Q: What does GGA-PBEsol give for alpha-zirconium (+2.4% uniaxial strain parallel to [11-20])?
A: The volume per atom is 22.6 Å³ per atom.
In experiments on unstrained Zr (P63/mmc), the volume is 23.28 Å³/atom (diffraction).

Q: What does PET-OMAD-S (machine-learned potential) give for TaTiGe<sub>2</sub> (R-3m)?
A: The volume per atom is 17.1 Å³ per atom.

Q: What does GGA-PBE give for rock-salt tantalum carbide (Fm-3m) (at a pressure of 2 GPa)?
A: The volume per atom is 11.1 Å³ per atom.
In the lab, TaC (Fm-3m) at ambient pressure shows a volume of 11.04 Å³/atom (diffraction).

Q: What does r2SCAN+U give for Ni<sub>3</sub>Li<sub>2</sub>F<sub>12</sub> (R-3)?
A: The volume per atom is 9.9 Å³ per atom.

Task: estimate the r2SCAN+U result for MnBe<sub>3</sub>O<sub>4</sub> (P-43m).
Answer: volume per atom 8.4 Å³ per atom

Task: estimate the GGA-PBE result for InCe<sub>3</sub> (Pm-3m).
Answer: volume per atom 28.4 Å³ per atom

Task: estimate the GGA-PBE result for Pt<sub>7</sub>Rh<sub>2</sub>B (R3m).
Answer: volume per atom 14.5 Å³ per atom

Q: What does r²SCAN give for In<sub>3</sub>Pd<sub>2</sub> (P-3m1)?
A: The volume per atom is 20.0 Å³ per atom.

Q: What does r²SCAN give for Ti<sub>3</sub>B<sub>4</sub>H (R-3m)?
A: The volume per atom is 8.8 Å³ per atom.

Task: estimate the PBE+D3 result for cubic boron arsenide (F-43m).
Answer: volume per atom 13.7 Å³ per atom
Experiment gives BAs (F-43m) a volume of 13.63 Å³/atom (diffraction).

Task: estimate the PET-OMAD-S (machine-learned potential) result for Pb<sub>2</sub>TeS (P4/mmm).
Answer: volume per atom 30.0 Å³ per atom

Q: What does GGA-PBE give for Ir<sub>6</sub>Hf<sub>2</sub>B<sub>7</sub> (P-3)?
A: The volume per atom is 11.5 Å³ per atom.

Q: What does r²SCAN give for Pd<sub>2</sub>NiTe<sub>2</sub> (Ibam)?
A: The volume per atom is 18.7 Å³ per atom.

Task: estimate the PET-OMAD-S (machine-learned potential) result for zinc-blende cadmium telluride (ε<sub>biax</sub> = +2.4% in the (001) plane).
Answer: volume per atom 34.7 Å³ per atom
When unstrained CdTe (F-43m) is measured, the volume is 34.01 Å³/atom (diffraction).

Task: estimate the r²SCAN result for HgBeAl₂Te₅ (P1).
Answer: volume per atom 30.5 Å³ per atom

Task: estimate the GGA-PBEsol result for zinc-blende aluminum arsenide (at a pressure of 1 GPa).
Answer: volume per atom 22.6 Å³ per atom
Experimentally, AlAs (F-43m) at ambient pressure has a volume of 22.67 Å³/atom (diffraction).

Task: estimate the r²SCAN result for CuRu<sub>3</sub> (P-6m2).
Answer: volume per atom 13.2 Å³ per atom

Task: estimate the GGA-PBEsol result for ZnBeS<sub>2</sub> (P-4m2) (-3.6% uniaxial strain parallel to [100]).
Answer: volume per atom 16.3 Å³ per atom

Task: estimate the r2SCAN+D4 result for Bi<sub>2</sub>SeS<sub>2</sub> (R-3m).
Answer: volume per atom 27.4 Å³ per atom

Q: What does GGA-PBE give for AlB2-type molybdenum diboride (at a pressure of 20 GPa)?
A: The volume per atom is 8.3 Å³ per atom.
Measurements on MoB2 (P6/mmm) at ambient pressure find a volume of 8.36 Å³/atom (diffraction).

Q: What does r2SCAN+rVV10 give for RbTlI6 (Pmn21)?
A: The volume per atom is 41.1 Å³ per atom.

Task: estimate the GGA-PBEsol result for V<sub>2</sub>TaB<sub>6</sub> (R-3m).
Answer: volume per atom 8.2 Å³ per atom

Task: estimate the r2SCANh result for LiHCl<sub>2</sub> (Pmn2<sub>1</sub>).
Answer: volume per atom 17.1 Å³ per atom

Q: What does PET-OMAD-S (machine-learned potential) give for sodium cuprate(III) (C2/m)?
A: The volume per atom is 11.6 Å³ per atom.
When NaCuO2 (C2/m) is measured, the volume is 11.45 Å³/atom (diffraction).

Q: What does rVV10 give for face-centered cubic technetium?
A: The volume per atom is 14.9 Å³ per atom.
When Tc (P63/mmc) is measured, the volume is 14.30 Å³/atom (diffraction).

Q: What does EAM (force field) give for face-centered cubic gold (at a pressure of 3 GPa)?
A: The volume per atom is 16.6 Å³ per atom.
In the lab, Au (Fm-3m) at ambient pressure shows a volume of 16.96 Å³/atom (diffraction).

Task: estimate the Stillinger-Weber (force field) result for zinc telluride (F-43m) (ε<sub>biax</sub> = +0.5% in the (001) plane).
Answer: volume per atom 28.5 Å³ per atom
Measurements on unstrained ZnTe (F-43m) find a volume of 28.08 Å³/atom (diffraction).

Task: estimate the r²SCAN result for NaInO2 (R-3m).
Answer: volume per atom 12.4 Å³ per atom

Task: estimate the r2SCAN+rVV10 result for AgNbCl6 (R-3).
Answer: volume per atom 23.9 Å³ per atom

Task: estimate the r²SCAN result for NaLi5Sb2 (P4/mmm).
Answer: volume per atom 18.7 Å³ per atom

Q: What does rSCAN give for Ni<sub>2</sub>YSi<sub>2</sub> (I4/mmm)?
A: The volume per atom is 14.7 Å³ per atom.
In the lab, Ni2YSi2 (I4/mmm) shows a volume of 14.97 Å³/atom (diffraction).

Q: What does r²SCAN give for LiHfF5 (C2/c)?
A: The volume per atom is 12.7 Å³ per atom.